compound	space group	case	theory	remark	result	measured
C$_{13}$H$_{10}$BrNO$_{2}$	P$\bar{1}$, No. 2	-	r2SCAN+rVV10	-	energy above hull (E$_{hull}$) 299 meV/atom; E$_{coh}$ per atom 5.12 eV/atom; calculated density 1.76 g/cm³	-
tetragonal BaSrTi$_{2}$O$_{6}$(100) [perovskite (110)] on top of tetragonal AgInS$_{2}$(110)	-	-	r2SCAN+rVV10 with HSE06 band edges	-	valence band offset ΔE$_{v}$ (positive if lower in AgInS$_{2}$) -2.25 eV; conduction band offset ΔE$_{c}$ (positive if lower in AgInS$_{2}$) -0.40 eV	-
MgO$_{4}$Se	Pnma, No. 62	-	HSE06	-	electronic contribution to the dielectric constant 2.71; real part of the refractive index 1.65; birefringence δ 0.011; optical reflectivity at photon energies below E$_{g}$ 0.059; electronic dipole polarizability 6.45 Å³ per formula unit	-
Fe$_{2}$Ni$_{6}$Pt	C2/m, No. 12	-	r2SCAN	-	principal EFG component V$_{zz}$ at the Fe site 0.73 ×10²¹ V/m²	-
AlGaNa$_{2}$O$_{4}$	I$\bar{4}$, No. 82	-	r2SCAN	-	density of states effective mass for electrons 0.40 m0; 300 K effective density of conduction-band states N$_{C}$ 6.4e+18 cm⁻³; splitting between the lowest and second-lowest conduction bands 4.09 eV; hole effective mass 4.2 m0; valence band DOS mass 11 m0; effective density of states in the valence band at 300 K 9.3e+20 cm⁻³	-
melt-quenched amorphous Se$_{0.81}$Ge$_{0.09}$As$_{0.05}$In$_{0.05}$	-	-	r2SCAN+rVV10	a learned potential made the glass; this method failed its lab check; its conductivities tend to be low	AF thermal conductivity at 100 K 0.125 W/m·K; AF thermal conductivity at 150 K 0.131 W/m·K; AF thermal conductivity at 200 K 0.134 W/m·K; AF thermal conductivity at 250 K 0.135 W/m·K; AF thermal conductivity at 400 K 0.136 W/m·K; AF thermal conductivity at 500 K 0.137 W/m·K	-
melt-quenched amorphous Te$_{0.44}$As$_{0.32}$Ge$_{0.24}$	-	-	r2SCAN+rVV10	a learned potential made the glass	vibrational specific heat (harmonic, T = 100 K) 0.190 J/(g K); vibrational specific heat (harmonic, T = 150 K) 0.221 J/(g K); vibrational specific heat (harmonic, T = 200 K) 0.235 J/(g K); vibrational specific heat (harmonic, T = 250 K) 0.242 J/(g K); vibrational specific heat (harmonic, T = 300 K) 0.246 J/(g K); vibrational specific heat (harmonic, T = 400 K) 0.250 J/(g K)	-
scheelite-type BaWO4	I41/a	Nb on W's site	r2SCAN with HSE06 band edges	-	E(2+/1+) - E$_{VBM}$ 0.80 eV; E$_{CBM}$ - E(2+/1+) 5.52 eV; E(0/1−) - E$_{VBM}$ 1.88 eV; E$_{CBM}$ - E(0/1−) 4.44 eV	-
Sn3S2Se4	P3m1	-	HSE06+D3(BJ)	-	computed minimum direct band gap 1.705 eV; hole effective mass (harmonic mean over directions) 0.593 m0; modulus of rigidity (Hill average) 25.43 GPa; Hill-averaged Young's modulus 63.28 GPa; C11 128.1 GPa; C12 34.77 GPa	-
Pb$_{3}$S$_{4}$Sn	R$\bar{3}$m, No. 166	pressurized to 2 GPa	r2SCAN	without LO-TO splitting	ω$_{max}$(Γ) 245 cm⁻¹	-
AlPSi	R3m, No. 160	-	PET-MAD-S 1.6 (machine-learned potential)	-	volume 21 A^3/atom	-
1T-HfS$_{2}$	P$\bar{3}$m1, No. 164	(0001) biaxial strain, ε$_{∥}$ = +1.5%, ε$_{⊥}$ = 0	B3PW91	-	computed band gap E$_{g}$ 2.5 eV	unstrained HfS2 (CdI2-type layered hexagonal, P-3m1): band gap 2.01 eV (single crystal, 300 K, optical absorption)